Calculated properties

DFT-r2SCAN predicts that čejkaite (tetrasodium uranyl tricarbonate) (Cc, No. 9) has a largest clamped film e31f of 0.30 C/m² and a largest harvesting figure of 1.5 GPa.

DFT-r2SCAN predicts that HfRuIrGa (F-43m, No. 216) (calculated at 300 K) has a median free path (heat carriers) of 27 nm, a median speed (heat carriers) of 2.1 km/s and a median lifetime (heat carriers) of 15 ps.

r²SCAN+rVV10 predicts that K2SeI6 (I4/m, No. 87) has an electron density of states mass of 1.6 m_e, an effective density of conduction states at 300 K of 5e+19 per cm³, a distance to the next conduction band of 0.70 eV, a hole mass of 1.1 m_e, a hole density of states mass of 7.7 m_e and an effective density of valence states at 300 K of 5.3e+20 per cm³.

DFT-r2SCAN predicts that CeNi5Si2 (Immm, No. 71) has a net moment of 0.00 μB/atom.

DFT-r2SCAN gives the (010) surface of CaCu2GaF8 (C2/m, No. 12) (outermost layer 2 F, subsurface CaCu2GaF4) a moment within spheres of topmost atoms (Cu) of 0.35 μB.

DFT-r2SCAN gives ordered Hf0.5Zr0.5Cu3 (Pmm2, No. 25) a permittivity at 633 nm (ε1) of 1.9 and a permittivity at 633 nm (ε2) of 16.

DFT-r2SCAN predicts that SrScMg4 (F-43m, No. 216) has a reflectance (450 nm) of 59 %, a reflectance (550 nm) of 47 %, a reflectance (633 nm) of 36 % and a reflectance (650 nm) of 38 %.

DFT-PBEsol predicts that MnCr6Al6 (Immm, No. 71) (remark: doubtful) has a net moment of 0.29 μB/atom.

DFT (LDA) gives Zr3S3SeTe2 (Cm, No. 8) (-1.5% isotropic strain within the (001) plane) a computed band gap of 0.16 eV.

DFT-r2SCAN gives Th2Ni17 (P63/mmc, No. 194) a net moment of 0.39 μB/atom.

r²SCAN+SOC predicts that AuCu2In4 (C2/m, No. 12) has a density of states within about 0.2 eV of the Fermi level of 0.360 states/eV per atom.

DFT-r2SCAN gives LaZrTaN3 (P21/m, No. 11) a plasma frequency of 2.83 eV, a rms Fermi velocity of 3.74 ×10⁵ m/s, a resistivity times mean free path of 23.9 ×10⁻¹⁶ Ω m², a lowest plasma frequency of 2.21 eV, a highest plasma frequency of 3.56 eV and a resistivity times mean free path along best axis of 15.6 ×10⁻¹⁶ Ω m².

DFT-HSE06 predicts that the P_{W} defect in amorphous tungsten-oxygen (25 at.% W and 75 at.% O) (site average) (remark: this method failed its lab check; a learned potential made the glass) has a transition level above valence band (0/-1) of 1.19 eV and a transition level below conduction band (0/-1) of 2.57 eV.

DFT-r2SCAN gives MoAlB MAB phase (Cmcm, No. 63) a volume of 11.6 Å³/atom. In the lab, MoAlB (Cmcm) shows a volume of 11.61 Å³/atom (diffraction).

r²SCAN+U gives TiSb3(PO4)6 (R3, No. 146) a mean electron mass of 4.00 m_e.

r²SCAN shifted to the HSE06 gap+SOC gives Li2SrPbBr6 (R3, No. 146) a refractive index at 589 nm (across c) of 2.05 and a refractive index at 589 nm (along c) of 2.00.

DFT-HSE06 predicts that HfZn (P4/nmm, No. 129) has a lowest optical phonon at the zone centre (negative if imaginary) of 106.0 cm⁻¹.

DFT-r2SCAN predicts that LuNiGa4 (Cmcm, No. 63) has a reflectance (450 nm) of 61 %, a reflectance (550 nm) of 62 %, a reflectance (633 nm) of 62 % and a reflectance (650 nm) of 62 %.

DFT-HSE06 gives Ni2Pt2Al (C2/m, No. 12) a lowest optical phonon at the zone centre (negative if imaginary) of 89.65 cm⁻¹.

r²SCAN+D3(BJ) predicts that C30H32N2O2 (P-1, No. 2) (under 3 GPa pressure) (remark: doubtful: two programs disagree under rVV10) has a lattice constant b of 7.854 Å and a change in volume of -12.99 %.

r²SCAN+rVV10 predicts that RbGeCl3 (P21/m) has a field gradient Vzz (Rb) of -1.28 ×10²¹ V/m², a field gradient's asymmetry (Rb) of 0.10, a quadrupole coupling size (Rb) of 4.12 MHz, a highest NQR line (Rb) of 2.06 MHz, a field gradient Vzz (Ge) of -11.5 ×10²¹ V/m² and a field gradient's asymmetry (Ge) of 0.10.

DFT-r2SCAN gives indium sesquitelluride (P21/m, No. 11) a lowest optical phonon at the zone centre (negative if imaginary) of 10.24 cm⁻¹.

DFT-r2SCAN predicts that BiGaRuO6 (P42nm, No. 102) (calculated at 300 K) has a frequency below which heat is carried (50%) of 69 cm-1 and a frequency below which heat is carried (90%) of 179 cm-1.

PET-OMat-S (machine-learned potential) gives Ni6In2C (Fm-3m) a lowest optical phonon at the zone centre (negative if imaginary) of 88.63 cm⁻¹.